Computed values

DFT-r2SCAN run on rutile RuO₂, +1.5% uniaxial strain along [100] finished: phonon-limited resistivity at 300 K = 32.6 μΩ cm; vs expt.: unstrained RuO2 (P42/mnm): resistivity = 36.1 μΩ cm (single crystal, 300 K)
DFT-r2SCAN run on Hf₃Cu₄Ga₄ (Immm) finished: phonon-limited resistivity at 300 K = 27.4 μΩ cm
DFT-PBEsol run on MgZr₃ (I4/mmm) finished: phonon-limited resistivity at 300 K = 51.1 μΩ cm
DFT-r2SCAN run on TaGa3 (I4/mmm) finished: phonon-limited resistivity at 300 K = 28.0 μΩ cm
DFT-r2SCAN run on SrMgPd (Pnma) finished: phonon-limited resistivity at 300 K = 14.0 μΩ cm
DFT-r2SCAN run on Nb₈Ge (Fmmm) finished: phonon-limited resistivity at 300 K = 77.0 μΩ cm
DFT-PBEsol run on PtIr3 (Cmmm) finished: phonon-limited resistivity at 300 K = 7.5 μΩ cm
PBEsol with spin–orbit coupling run on Sr₂NiCuSb₂ (P6̄m2) finished: phonon-limited resistivity at 300 K = 25.0 μΩ cm
DFT-PBEsol run on HfMo2SiC4 (P3m1) finished: phonon-limited resistivity at 300 K = 175.5 μΩ cm
DFT-r2SCAN run on hcp Ag (P6₃/mmc) finished: phonon-limited resistivity at 300 K = 2.0 μΩ cm; vs expt.: Ag (Fm-3m): resistivity = 1.59 μΩ cm (bulk)
DFT-PBEsol run on ZrNiSi₂ (P4mm) finished: phonon-limited resistivity at 300 K = 22.2 μΩ cm
DFT-PBEsol run on LaTiIr2Ga (I-4m2) finished: phonon-limited resistivity at 300 K = 65.9 μΩ cm
DFT-PBEsol run on TaAl (P4/nmm), on the lattice of WAl finished: phonon-limited resistivity at 300 K = 28.4 μΩ cm; vs expt.: unstrained TaAl (phase not stated): resistivity = 27 μΩ cm
DFT-r2SCAN run on SrRu2P2 (I4/mmm) finished: phonon-limited resistivity at 300 K = 23.0 μΩ cm
DFT-PBEsol run on V₂W (P3̄m1) finished: phonon-limited resistivity at 300 K = 14.0 μΩ cm
PBEsol with spin–orbit coupling run on Ti₄AuInN₂ (P6̄m2) finished: phonon-limited resistivity at 300 K = 42.0 μΩ cm
DFT-PBEsol run on CuAl2-type FeGe₂ finished: phonon-limited resistivity at 300 K = 45.0 μΩ cm; vs expt.: resistivity = 167 μΩ cm (single crystal, along c, 295 K, AC resistance bridge)
DFT-PBEsol run on tetragonal Sr₂CoOsO₆ finished: phonon-limited resistivity at 300 K = 80.0 μΩ cm
DFT-r2SCAN run on Nb₂WMo (P4/mmm) finished: phonon-limited resistivity at 300 K = 4.7 μΩ cm
DFT-r2SCAN run on Ta2ZrN3 (Ima2) finished: phonon-limited resistivity at 300 K = 37.5 μΩ cm
DFT-r2SCAN run on Mg₆ZnSn (Amm2) finished: phonon-limited resistivity at 300 K = 17.2 μΩ cm
DFT-PBEsol run on MnPtSb (F4̄3m) finished: phonon-limited resistivity at 300 K = 15.0 μΩ cm
DFT-r2SCAN run on Ti₂MoAl (Fm3̄m) finished: phonon-limited resistivity at 300 K = 35.4 μΩ cm
DFT-r2SCAN run on V₂Cu₂C (R3̄m), on the lattice of V2Pd2C finished: phonon-limited resistivity at 300 K = 67.0 μΩ cm